{"formula": "HfTl2PbS4 (C2/c, Z = 4, 296 K, diffraction)", "source": "measured", "volume of the unit cell [Å³]": 806}
{"formula": "V3Pd (Cr3Si type, Pm-3n, Z = 2)", "source": "measured", "volume of the unit cell [Å³]": 111.7}
{"formula": "Na5CoSO2 (P4/mmm, Z = 1, diffraction)", "source": "measured", "volume of the unit cell [Å³]": 170.3}
{"formula": "KAgSe (PbFCl type, P4/nmm, Z = 2, X-ray diffraction)", "source": "measured", "volume of the unit cell [Å³]": 155.1}
{"formula": "UCu5 (AuBe5 type, F-43m, Z = 4)", "source": "measured", "volume of the unit cell [Å³]": 347.9}
{"formula": "Sn4Au (Ccce, Z = 4, X-ray diffraction)", "source": "measured", "volume of the unit cell [Å³]": 500}
{"formula": "UVAgO6 (P21/c, Z = 4, diffraction)", "source": "measured", "volume of the unit cell [Å³]": 504.2}
{"formula": "SmPdIn (Fe2P type, P-62m, Z = 3)", "source": "measured", "volume of the unit cell [Å³]": 200.7}